{"formula": "beta-gallia", "sg": "C2/m", "case": "C-vacancy pair (C(O)–Vac(O))", "xc": "DFT-r2SCAN", "remark": "C_O–v_O(+6) may not be converged; the host may rearrange around C_O–v_O(+6)", "metastable transition level ε(6+/5+) measured from the VBM [eV]": 0.71}
{"formula": "Ba2SrGe2", "sg": "C2/c", "xc": "DFT-r2SCAN", "n(Ba 5p) per atom summed over filled states": 6.0, "occupied Ba 5p band centre relative to E_F [eV]": -14.15, "n(Ge 4s) per atom summed over filled states": 1.7, "occupied Ge 4s band centre relative to E_F [eV]": -7.56, "n(Ge 4p) per atom summed over filled states": 3.9, "occupied Ge 4p band centre relative to E_F [eV]": -1.34}
{"formula": "calcium silver arsenide (CaAgAs)", "sg": "Pnma", "xc": "DFT-r2SCAN", "b-axis electron effective mass [mₑ]": 0.080, "electron effective mass along a [mₑ]": 0.13, "electron effective mass along the c axis [mₑ]": 0.33}
{"formula": "NdNiGa₄ intermetallic", "sg": "Cmcm", "xc": "DFT-r2SCAN", "Nd 5d PDOS at E_F (states/eV/Nd atom)": 0.43, "Ni 3d PDOS at E_F (states/eV/Ni atom)": 0.33, "Ga 4s PDOS at E_F (states/eV/Ga atom)": 0.052, "Ga 4p PDOS at E_F (states/eV/Ga atom)": 0.22}
{"formula": "copper rhenium oxide (CuRe₂O₆)", "sg": "Immm", "xc": "DFT-r2SCAN", "G-modulus [GPa]": 106, "Young's modulus E [GPa]": 274}
{"formula": "C₂H₇N₃O₂", "sg": "P1̄", "xc": "HSE06+D3(BJ)", "volume per atom [Å³ per atom]": 8, "observed": "volume = 7.98 Å³/atom (293 K, diffraction)"}
{"formula": "MgMoO₄·H₂O", "sg": "P1̄", "xc": "DFT-r2SCAN", "frequency of the strongest IR mode [cm⁻¹]": 3650, "integrated IR intensity (strongest peak) [km/mol]": 845, "total IR intensity [km/mol]": 6155, "highest longitudinal-optic (LO) polar mode frequency [cm⁻¹]": 3670}
{"formula": "titanium boride (Ti₅B₆)", "sg": "Cmmm", "xc": "DFT-r2SCAN", "magnetization M [Bohr magnetons per atom]": 0.0}
{"formula": "delafossite copper indium oxide", "xc": "Boltzmann equation in r2SCAN", "wave-like tunneling fraction of the lattice thermal conductivity at room temperature from the Boltzmann transport equation with r2SCAN [%]": 0.37, "anisotropy factor κ_lat(max)/κ_lat(min) at room temperature from the BTE with the r2SCAN meta-GGA": 1.41, "smallest eigenvalue of the κ_L tensor at room temperature (r2SCAN-BTE) [W/m·K]": 26.56, "mean relative spectral width of the phonon modes at room temperature from Boltzmann transport theory at the r²SCAN level [%]": 1.11, "κ_l,avg at room temperature (r²SCAN) [W/m·K]": 30.2}
{"formula": "AgSO3F", "sg": "C2/m", "xc": "r2SCAN+rVV10", "b-axis hole effective mass [mₑ]": 3.0, "m_h* along a [mₑ]": 3.3, "out-of-plane hole effective mass (⊥ ab) [mₑ]": 21}
{"formula": "ScHCl", "sg": "R3̄m", "case": "sheet, 1 ML", "xc": "r2SCAN+D3(BJ)", "cleavage energy E_cl [J m-2]": 0.3}
{"formula": "potassium bismuth magnesium iodide (KBiMgI₆)", "sg": "P312", "xc": "r2SCAN+rVV10", "m_h* (ab plane) [mₑ]": 4.0, "effective hole mass along the crystallographic c axis [mₑ]": 4.4}